{"compound": "triclinic C12H14O4S3", "space_group": "P-1, no. 2", "method": "HSE06 hybrid DFT", "theoretical smallest valence-to-conduction band separation at the same k-point [eV]": 3.47, "theoretical band gap in the presence of spin-orbit coupling [eV]": 3.39}
{"compound": "orthorhombic BaYAgTe2S", "space_group": "Cmcm, no. 63", "method": "r2SCAN+rVV10", "theoretical smallest valence-to-conduction band separation at the same k-point [eV]": 1.66, "theoretical band gap in the presence of spin-orbit coupling [eV]": 1.01}
{"compound": "trirutile-type LiFe2F6", "method": "HSE06 hybrid DFT", "theoretical smallest valence-to-conduction band separation at the same k-point [eV]": 0.90}
{"compound": "rhombohedral BaSb2B2O7", "space_group": "R32, no. 155", "method": "GW (G0W0 from r2SCAN)", "theoretical smallest valence-to-conduction band separation at the same k-point [eV]": 5.10, "QP weight at the VBM": 0.79, "quasi-particle pole strength at the conduction band bottom": 0.82, "theoretical band gap in the presence of spin-orbit coupling [eV]": 4.52, "theoretical minimum direct band gap with spin-orbit coupling [eV]": 4.98}
{"compound": "hexagonal lithium peroxide", "space_group": "P63/mmc, no. 194", "expt.": "optical gap = 3.0 eV (powder, 295 K, UV/Vis diffuse reflectance), density = 2.363 g/cm³ (hexagonal)", "method": "PBE0", "theoretical smallest valence-to-conduction band separation at the same k-point [eV]": 5.46, "density [g/cc]": 2.38, "formation energy with respect to competing phases [meV/atom]": -5}
{"compound": "monoclinic BaMn(PO4)2", "space_group": "C2/m, no. 12", "method": "HSE06 hybrid DFT", "theoretical smallest valence-to-conduction band separation at the same k-point [eV]": 3.41}
{"compound": "monoclinic Li4MnSbO6", "space_group": "C2, no. 5", "method": "HSE06 hybrid DFT", "theoretical smallest valence-to-conduction band separation at the same k-point [eV]": 2.90, "theoretical band gap in the presence of spin-orbit coupling [eV]": 2.82}
{"compound": "Mn3Fe2Ti(PO4)6", "space_group": "P1", "method": "HSE06 hybrid DFT", "theoretical smallest valence-to-conduction band separation at the same k-point [eV]": 2.24}
{"compound": "monoclinic MgCoGe2O6", "space_group": "C2/c, no. 15", "method": "r2SCAN+U", "theoretical smallest valence-to-conduction band separation at the same k-point [eV]": 2.56}
{"compound": "orthorhombic MgThN2", "space_group": "Pnma, no. 62", "method": "HSE06 hybrid DFT", "theoretical smallest valence-to-conduction band separation at the same k-point [eV]": 1.25, "theoretical band gap in the presence of spin-orbit coupling [eV]": 1.13, "theoretical minimum direct band gap with spin-orbit coupling [eV]": 1.23}
{"compound": "trigonal SrZn4O5", "space_group": "P3m1, no. 156", "method": "HSE06 hybrid DFT", "theoretical smallest valence-to-conduction band separation at the same k-point [eV]": 1.58}
{"compound": "pyrite-type silicon dioxide", "expt.": "SiO2 (P42/mnm): optical gap = 8.75 eV (single crystal, 290 K, optical absorption threshold)", "method": "HSE06 hybrid DFT", "theoretical smallest valence-to-conduction band separation at the same k-point [eV]": 6.46}
{"compound": "rhombohedral Cs3Np3ZrSe8", "space_group": "R-3m, no. 166", "method": "r2SCAN+rVV10", "theoretical smallest valence-to-conduction band separation at the same k-point [eV]": 0.36}
{"compound": "cubic Ca3CdSe4", "space_group": "Pm-3m, no. 221", "method": "HSE06 hybrid DFT", "theoretical smallest valence-to-conduction band separation at the same k-point [eV]": 0.62, "theoretical band gap in the presence of spin-orbit coupling [eV]": 0.41}
{"compound": "3R-molybdenum ditelluride", "space_group": "R3m, no. 160", "expt.": "MoTe2 (P63/mmc): smallest direct gap = 1.06 eV (roughly, as the A exciton's energy, at an unstated temperature, by spectroscopic ellipsometry, on exfoliated multilayer flakes)", "method": "HSE06 hybrid DFT", "theoretical smallest valence-to-conduction band separation at the same k-point [eV]": 1.48}
{"compound": "orthorhombic vanadium dioxide", "space_group": "Pmn21, no. 31", "method": "r2SCAN+U", "theoretical smallest valence-to-conduction band separation at the same k-point [eV]": 0.94}
{"compound": "monoclinic Ga8O11F2", "space_group": "C2/m, no. 12", "method": "HSE06 hybrid DFT", "theoretical smallest valence-to-conduction band separation at the same k-point [eV]": 4.39, "theoretical band gap in the presence of spin-orbit coupling [eV]": 4.32}
{"compound": "cubic magnesia", "space_group": "Fm-3m, no. 225", "expt.": "band gap = 7.8 eV (magnesia)", "method": "r2SCAN meta-GGA", "theoretical smallest valence-to-conduction band separation at the same k-point [eV]": 5.68}
{"compound": "monoclinic indium manganite", "space_group": "P21/m, no. 11", "method": "r2SCAN+U", "theoretical smallest valence-to-conduction band separation at the same k-point [eV]": 2.15}
{"compound": "NaNbO2", "space_group": "P63/mmc", "method": "HSE06 hybrid DFT", "theoretical smallest valence-to-conduction band separation at the same k-point [eV]": 2.41, "theoretical band gap in the presence of spin-orbit coupling [eV]": 2.26}
{"compound": "orthorhombic GeAs2Te4", "space_group": "Pnma, no. 62", "method": "HSE06 hybrid DFT", "theoretical smallest valence-to-conduction band separation at the same k-point [eV]": 1.03, "theoretical band gap in the presence of spin-orbit coupling [eV]": 0.78, "theoretical minimum direct band gap with spin-orbit coupling [eV]": 0.90}
{"compound": "monoclinic KSb5S8", "space_group": "Pc, no. 7", "expt.": "optical gap = 1.82 eV (crystalline)", "method": "HSE06 hybrid DFT", "theoretical smallest valence-to-conduction band separation at the same k-point [eV]": 2.39}
{"compound": "rhombohedral SrNpBr6", "space_group": "R-3, no. 148", "method": "HSE06 hybrid DFT", "theoretical smallest valence-to-conduction band separation at the same k-point [eV]": 3.04}
{"compound": "CaSc2O4", "space_group": "Pnma", "method": "r2SCAN meta-GGA", "theoretical smallest valence-to-conduction band separation at the same k-point [eV]": 4.03}
{"compound": "tetragonal tungstic oxide", "space_group": "P-421c, no. 114", "expt.": "WO3 (P21/c): smallest direct gap = 3.5 eV (direct optical gap, photoelectrochemical), band gap = 2.8 eV (n-type)", "method": "HSE06 hybrid DFT", "theoretical smallest valence-to-conduction band separation at the same k-point [eV]": 2.86, "theoretical band gap in the presence of spin-orbit coupling [eV]": 2.79}
{"compound": "monoclinic Rb3BiNp2Se6", "space_group": "C2/m, no. 12", "method": "HSE06 hybrid DFT", "theoretical smallest valence-to-conduction band separation at the same k-point [eV]": 2.41}
{"compound": "monoclinic Cs2SnP2Se6", "space_group": "P21/c, no. 14", "expt.": "band gap = 2.06 eV (monoclinic)", "method": "HSE06 hybrid DFT", "theoretical smallest valence-to-conduction band separation at the same k-point [eV]": 2.71, "theoretical band gap in the presence of spin-orbit coupling [eV]": 2.70, "theoretical minimum direct band gap with spin-orbit coupling [eV]": 2.70}
{"compound": "monoclinic silver tetrachloroaurate", "space_group": "C2/c, no. 15", "method": "HSE06 hybrid DFT", "theoretical smallest valence-to-conduction band separation at the same k-point [eV]": 1.72}
{"compound": "Rb2B2P2S9", "space_group": "Pmn21", "method": "r2SCAN+rVV10", "theoretical smallest valence-to-conduction band separation at the same k-point [eV]": 2.77}
{"compound": "Mg3CdO4", "space_group": "Cm", "method": "HSE06 hybrid DFT", "theoretical smallest valence-to-conduction band separation at the same k-point [eV]": 3.39}
{"compound": "orthorhombic barium bromide", "space_group": "Pnma, no. 62", "system": "at the r2SCAN+rVV10 geometry", "method": "HISS", "theoretical smallest valence-to-conduction band separation at the same k-point [eV]": 5.80}
{"compound": "tetragonal Cs4IO5", "space_group": "I4, no. 79", "method": "HSE06 hybrid DFT", "theoretical smallest valence-to-conduction band separation at the same k-point [eV]": 2.76, "theoretical band gap in the presence of spin-orbit coupling [eV]": 1.57}